DFT results

At the r2SCAN level, BaCu2(AsO4)2 in P-1 shows an electron effective mass of 43.00 electron masses.

At the WC level, magnesite (MgCO3) in R-3c (+0.75% biaxial strain in the (0001) plane) shows an electron effective mass of 1.19 electron masses.

According to TASK, ZrSnSiGeO8 in I-4m2 has an electron effective mass of 0.51 electron masses.

At the r2SCAN level, BiMgIn2O6 in R3 shows an electron effective mass of 0.59 electron masses.

According to LDA, CsKAgSb in Ama2 has an electron effective mass of 0.61 electron masses.

At the r2SCAN level, BaSrAl4O8 in Imm2 shows an electron effective mass of 0.43 electron masses.

According to r²SCAN+rVV10, RbSrTmBr6 in P-31c has an electron effective mass of 4.30 electron masses.

According to MGGAC, Ga5NP4 in I-4 (remark: doubtful) has an electron effective mass of 0.36 electron masses.

According to HSE06, Sr2CuMnO3S in P4/nmm has an electron effective mass of 0.42 electron masses.

At the r2SCAN level, KPbHF6 in P1 shows an electron effective mass of 1.10 electron masses.

According to revTPSS, CsNa2Sb in R3m has an electron effective mass of 0.12 electron masses.

At the r²SCAN+rVV10 level, GaI2Cl in P-1 shows an electron effective mass of 1.20 electron masses.

At the r²SCAN+rVV10 level, CaBi2O6 in P-31m shows an electron effective mass of 0.37 electron masses.

According to LAK, Sn2Nb2O7 in C2/m (remark: doubtful) has an electron effective mass of 1.29 electron masses.

At the PBEsol level, Na2ZnSiTe4 in I-4 (at a pressure of 2 GPa) shows an electron effective mass of 1.31 electron masses.

At the r²SCAN+rVV10 level, C5H5NIBr in P-1 shows an electron effective mass of 3.20 electron masses.

According to r²SCAN+rVV10, YBrF2 in R-3m has an electron effective mass of 2.10 electron masses.

According to r2SCAN, Ge2Si3 in Imma ((010) biaxial strain, ε = +1%) (remark: doubtful) has an electron effective mass of 0.22 electron masses.

At the r2SCAN level, KMg6(P3O10)(P2O7)2 in P21/m shows an electron effective mass of 0.49 electron masses.

In the lab, Ar (solid, Fm-3m) at ambient pressure shows an electron mass of 0.5 m_e (from Wannier series of Xe impurity, impurity exciton spectra). According to r²SCAN+D3(BJ), hcp Ar in P63/mmc (at 4 GPa) has an electron effective mass of 0.48 electron masses.

At the LDA level, AlSbSe in P21/m shows an electron effective mass of 0.60 electron masses.

At the r²SCAN+rVV10 level, monoclinic dimethylarsinic acid (C2H7AsO2) shows an electron effective mass of 0.51 electron masses.

According to r2SCAN, Sr2Sc2O5 in C2/m has an electron effective mass of 0.91 electron masses.

At the r²SCAN+rVV10 level, NH4Be(NH3)F3·NH3 in P212121 shows an electron effective mass of 0.57 electron masses.

In experiments on TlSe (I4/mcm), the electron mass is 0.3 m_e (conductivity and Hall effect). According to r²SCAN+rVV10, tetragonal thallium monoselenide in I4/mcm has an electron effective mass of 0.23 electron masses.

According to r²SCAN+rVV10, cubic perovskite barium hafnium sulfide has an electron effective mass of 0.29 electron masses.

At the r²SCAN+rVV10 level, Rb2Sc2US6 in C2/m shows an electron effective mass of 21.00 electron masses.

According to r²SCAN+rVV10, Cs3ScAs2 in Ibam has an electron effective mass of 0.55 electron masses.

According to r²SCAN+rVV10, NaMgInCl6 in P-31c has an electron effective mass of 0.86 electron masses.

According to r²SCAN+rVV10, Cs2LiVS4 in Fddd has an electron effective mass of 1.90 electron masses.

According to MS1, YBiO3 in P3m1 ((1,1) superlattice) has an electron effective mass of 0.50 electron masses.

According to PBEsol+D3, C12H18Cd2Cl4N6S2 in P-1 (remark: doubtful) has an electron effective mass of 2.81 electron masses.